Simulation summary

Formula & Symmetry & experimental value & Functional & Result \\
\hline
monoclinic USc$_2$Cs$_3$S$_6$ & #12 & - & r2SCAN+rVV10 & energy above hull (E$_{hull}$) 13 meV/atom; energy of cohesion 4.85 eV atom⁻¹; DOS at E$_F$ 0.16 per eV per atom; unrenormalized Sommerfeld coefficient γ$_0$ 4.4 mJ/(mol K²); volumetric mass density 4.69 g/cm^3; SOC-corrected formation energy -1.909 eV atom⁻¹ \\
Pa2IrS6 & P21/c & - & DFT-r2SCAN & energy above hull (E$_{hull}$) 0.0 meV/atom; energy of cohesion 5.65 eV atom⁻¹; DOS at E$_F$ 0.28 per eV per atom; unrenormalized Sommerfeld coefficient γ$_0$ 5.94 mJ/(mol K²); volumetric mass density 7.67 g/cm^3; SOC-corrected formation energy -1.483 eV atom⁻¹ \\
Sn4TeSeS2 & P2/m & - & r2SCAN+rVV10 & energy above hull (E$_{hull}$) 79 meV/atom; energy of cohesion 3.52 eV atom⁻¹; DOS at E$_F$ 0.02 per eV per atom; unrenormalized Sommerfeld coefficient γ$_0$ 0.40 mJ/(mol K²); volumetric mass density 5.82 g/cm^3; SOC-corrected formation energy -0.361 eV atom⁻¹ \\
rhombohedral MnTeO$_2$ & #166 & - & r2SCAN+U & energy above hull (E$_{hull}$) 190 meV/atom; DOS at E$_F$ 0.28 per eV per atom; unrenormalized Sommerfeld coefficient γ$_0$ 2.64 mJ/(mol K²); volumetric mass density 6.13 g/cm^3; SOC-corrected formation energy -1.316 eV atom⁻¹ \\
Ti3CrPd12 & P4/mmm & - & DFT-r2SCAN & energy above hull (E$_{hull}$) 0.0 meV/atom; energy of cohesion 4.71 eV atom⁻¹; DOS at E$_F$ 0.45 per eV per atom; unrenormalized Sommerfeld coefficient γ$_0$ 17.0 mJ/(mol K²); volumetric mass density 10.33 g/cm^3 \\
rhombohedral Fe$_9$Nb$_2$Hf & #166 & - & DFT-r2SCAN & energy above hull (E$_{hull}$) 41 meV/atom; energy of cohesion 5.14 eV atom⁻¹; DOS at E$_F$ 0.63 per eV per atom; unrenormalized Sommerfeld coefficient γ$_0$ 17.9 mJ/(mol K²); volumetric mass density 8.87 g/cm^3; SOC-corrected formation energy -0.041 eV atom⁻¹ \\
hexagonal V$_2$Eu$_3$O$_3$S$_4$ & #173 & - & DFT-r2SCAN & energy above hull (E$_{hull}$) 0.0 meV/atom; energy of cohesion 5.43 eV atom⁻¹; DOS at E$_F$ 0.84 per eV per atom; unrenormalized Sommerfeld coefficient γ$_0$ 23.6 mJ/(mol K²); volumetric mass density 5.45 g/cm^3 \\
rhombohedral Al$_2$Zr$_5$C$_3$ & #166 & - & DFT-r2SCAN & energy above hull (E$_{hull}$) 30 meV/atom; energy of cohesion 6.66 eV atom⁻¹; DOS at E$_F$ 0.26 per eV per atom; unrenormalized Sommerfeld coefficient γ$_0$ 6.2 mJ/(mol K²); volumetric mass density 5.48 g/cm^3 \\
ScNiAuZn & F-43m & - & DFT-r2SCAN & energy above hull (E$_{hull}$) 116 meV/atom; energy of cohesion 3.86 eV atom⁻¹; DOS at E$_F$ 0.50 per eV per atom; unrenormalized Sommerfeld coefficient γ$_0$ 4.72 mJ/(mol K²); volumetric mass density 9.83 g/cm^3; SOC-corrected formation energy -0.482 eV atom⁻¹ \\
cubic Ga$_3$Hf & #221 & Ga3Hf (I4/mmm): formation enthalpy -169.6 kJ/mol (298 K, direct synthesis calorimetry) & DFT-r2SCAN & energy above hull (E$_{hull}$) 43 meV/atom; energy of cohesion 4.09 eV atom⁻¹; DOS at E$_F$ 0.33 per eV per atom; unrenormalized Sommerfeld coefficient γ$_0$ 3.12 mJ/(mol K²); volumetric mass density 9.58 g/cm^3; SOC-corrected formation energy -0.367 eV atom⁻¹ \\
ScNi4Al & F-43m & - & DFT-r2SCAN & energy above hull (E$_{hull}$) 32 meV/atom; energy of cohesion 4.84 eV atom⁻¹; DOS at E$_F$ 0.75 per eV per atom; unrenormalized Sommerfeld coefficient γ$_0$ 10.56 mJ/(mol K²); volumetric mass density 6.76 g/cm^3 \\
cubic Cr$_3$Si & #223 & density 6.46 g/cm³ (X-ray density) & DFT-r2SCAN & energy above hull (E$_{hull}$) 0.0 meV/atom; energy of cohesion 3.94 eV atom⁻¹; DOS at E$_F$ 0.58 per eV per atom; unrenormalized Sommerfeld coefficient γ$_0$ 5.44 mJ/(mol K²); volumetric mass density 6.67 g/cm^3 \\
orthorhombic GaZn$_3$Ba$_2$ & #69 & - & DFT-r2SCAN & energy above hull (E$_{hull}$) 47 meV/atom; energy of cohesion 2.17 eV atom⁻¹; DOS at E$_F$ 0.92 per eV per atom; unrenormalized Sommerfeld coefficient γ$_0$ 13.02 mJ/(mol K²); volumetric mass density 5.22 g/cm^3 \\
rhombohedral Pu$_2$SeCl$_2$ & #166 & - & r2SCAN+rVV10 & energy above hull (E$_{hull}$) 67 meV/atom; energy of cohesion 4.65 eV atom⁻¹; DOS at E$_F$ 0.65 per eV per atom; unrenormalized Sommerfeld coefficient γ$_0$ 7.60 mJ/(mol K²); volumetric mass density 8.05 g/cm^3; SOC-corrected formation energy -2.046 eV atom⁻¹ \\
CsSr(CO3)2 & C2/c & - & DFT-r2SCAN & energy above hull (E$_{hull}$) 70 meV/atom; energy of cohesion 5.43 eV atom⁻¹; DOS at E$_F$ 0.45 per eV per atom; unrenormalized Sommerfeld coefficient γ$_0$ 10.7 mJ/(mol K²); volumetric mass density 3.37 g/cm^3 \\
monoclinic Y$_6$Si$_2$SeS$_3$ & #12 & - & DFT-r2SCAN & energy above hull (E$_{hull}$) 29 meV/atom; energy of cohesion 5.61 eV atom⁻¹; DOS at E$_F$ 0.27 per eV per atom; unrenormalized Sommerfeld coefficient γ$_0$ 7.6 mJ/(mol K²); volumetric mass density 4.58 g/cm^3 \\
Y2Zn2Te & R-3m & - & DFT-r2SCAN & energy above hull (E$_{hull}$) 5 meV/atom; energy of cohesion 3.59 eV atom⁻¹; DOS at E$_F$ 0.77 per eV per atom; unrenormalized Sommerfeld coefficient γ$_0$ 9.05 mJ/(mol K²); volumetric mass density 5.98 g/cm^3; SOC-corrected formation energy -0.894 eV atom⁻¹ \\
SrCu6P2 & P4/mmm & - & DFT-r2SCAN & energy above hull (E$_{hull}$) 8 meV/atom; energy of cohesion 3.91 eV atom⁻¹; DOS at E$_F$ 0.25 per eV per atom; unrenormalized Sommerfeld coefficient γ$_0$ 5.31 mJ/(mol K²); volumetric mass density 6.48 g/cm^3 \\
orthorhombic PuTl$_3$Br$_8$ & #21 & - & r2SCAN+rVV10 & energy above hull (E$_{hull}$) 99 meV/atom; energy of cohesion 2.97 eV atom⁻¹; DOS at E$_F$ 0.46 per eV per atom; unrenormalized Sommerfeld coefficient γ$_0$ 13.1 mJ/(mol K²); volumetric mass density 5.69 g/cm^3; SOC-corrected formation energy -1.059 eV atom⁻¹ \\
orthorhombic Al$_2$PtSc & #63 & - & DFT-r2SCAN & energy above hull (E$_{hull}$) 0.0 meV/atom; energy of cohesion 5.27 eV atom⁻¹; DOS at E$_F$ 0.37 per eV per atom; unrenormalized Sommerfeld coefficient γ$_0$ 3.48 mJ/(mol K²); volumetric mass density 7.06 g/cm^3; SOC-corrected formation energy -1.043 eV atom⁻¹ \\
trigonal Cu$_8$ZrSc$_3$ & #156 & - & DFT-r2SCAN & energy above hull (E$_{hull}$) 30 meV/atom; energy of cohesion 4.28 eV atom⁻¹; DOS at E$_F$ 0.73 per eV per atom; unrenormalized Sommerfeld coefficient γ$_0$ 20.5 mJ/(mol K²); volumetric mass density 6.89 g/cm^3 \\
MoRh6Pd & P4/mmm & - & DFT-r2SCAN & energy above hull (E$_{hull}$) 33 meV/atom; energy of cohesion 5.41 eV atom⁻¹; DOS at E$_F$ 0.95 per eV per atom; unrenormalized Sommerfeld coefficient γ$_0$ 17.84 mJ/(mol K²); volumetric mass density 12.12 g/cm^3 \\
Sc3PdPt2In3 & P-62m & - & DFT-r2SCAN & energy above hull (E$_{hull}$) 0.0 meV/atom; energy of cohesion 4.84 eV atom⁻¹; DOS at E$_F$ 0.64 per eV per atom; unrenormalized Sommerfeld coefficient γ$_0$ 13.50 mJ/(mol K²); volumetric mass density 9.34 g/cm^3; SOC-corrected formation energy -0.981 eV atom⁻¹ \\
FePtO2 & R-3m & - & r2SCAN+U & energy above hull (E$_{hull}$) 72 meV/atom; DOS at E$_F$ 0.11 per eV per atom; unrenormalized Sommerfeld coefficient γ$_0$ 1.08 mJ/(mol K²); volumetric mass density 10.11 g/cm^3; SOC-corrected formation energy -1.133 eV atom⁻¹ \\
SrRh4P2 & P42/mnm & - & DFT-r2SCAN & energy above hull (E$_{hull}$) 70 meV/atom; energy of cohesion 5.13 eV atom⁻¹; DOS at E$_F$ 0.48 per eV per atom; unrenormalized Sommerfeld coefficient γ$_0$ 7.98 mJ/(mol K²); volumetric mass density 8.56 g/cm^3 \\
orthorhombic PtIrRhZr & #47 & - & DFT-r2SCAN & energy above hull (E$_{hull}$) 12 meV/atom; energy of cohesion 6.89 eV atom⁻¹; DOS at E$_F$ 0.50 per eV per atom; unrenormalized Sommerfeld coefficient γ$_0$ 4.76 mJ/(mol K²); volumetric mass density 15.5 g/cm^3; SOC-corrected formation energy -0.896 eV atom⁻¹ \\
monoclinic Ag$_2$NiMg$_8$ & #12 & - & DFT-r2SCAN & energy above hull (E$_{hull}$) 47 meV/atom; energy of cohesion 2.27 eV atom⁻¹; DOS at E$_F$ 0.35 per eV per atom; unrenormalized Sommerfeld coefficient γ$_0$ 9.1 mJ/(mol K²); volumetric mass density 3.67 g/cm^3 \\
tetragonal Sn$_4$In$_3$ & #139 & - & DFT-r2SCAN & energy above hull (E$_{hull}$) 135 meV/atom; energy of cohesion 2.76 eV atom⁻¹; DOS at E$_F$ 0.48 per eV per atom; unrenormalized Sommerfeld coefficient γ$_0$ 7.84 mJ/(mol K²); volumetric mass density 7.19 g/cm^3; SOC-corrected formation energy 0.139 eV atom⁻¹ \\
KRh2P2 & I4/mmm & - & DFT-r2SCAN & energy above hull (E$_{hull}$) 0.0 meV/atom; energy of cohesion 4.55 eV atom⁻¹; DOS at E$_F$ 0.27 per eV per atom; unrenormalized Sommerfeld coefficient γ$_0$ 3.20 mJ/(mol K²); volumetric mass density 5.09 g/cm^3 \\
orthorhombic In$_2$Rh$_2$La$_5$ & #64 & - & DFT-r2SCAN & energy above hull (E$_{hull}$) 82 meV/atom; energy of cohesion 4.53 eV atom⁻¹; DOS at E$_F$ 0.71 per eV per atom; unrenormalized Sommerfeld coefficient γ$_0$ 15.12 mJ/(mol K²); volumetric mass density 7.05 g/cm^3 \\
tetragonal Ru$_7$Ca$_2$B$_8$ & #84 & - & DFT-r2SCAN & energy above hull (E$_{hull}$) 0.0 meV/atom; energy of cohesion 6.21 eV atom⁻¹; DOS at E$_F$ 0.29 per eV per atom; unrenormalized Sommerfeld coefficient γ$_0$ 11.4 mJ/(mol K²); volumetric mass density 7.06 g/cm^3 \\
tetragonal Zn$_8$Rh & #139 & - & DFT-r2SCAN & energy above hull (E$_{hull}$) 55 meV/atom; energy of cohesion 2.06 eV atom⁻¹; DOS at E$_F$ 0.25 per eV per atom; unrenormalized Sommerfeld coefficient γ$_0$ 5.22 mJ/(mol K²); volumetric mass density 8.40 g/cm^3 \\